Calculated properties

## Na2SO4 (I-4)
PBE results
cell volume per atom: 16 Å³ per atom
experimental value: Na2SO4 (Cmcm): volume = 12.57 Å³/atom (diffraction)

## Ta6Zn17 (P4/mmm), no spin
r2SCAN results
cell volume per atom: 15 Å³ per atom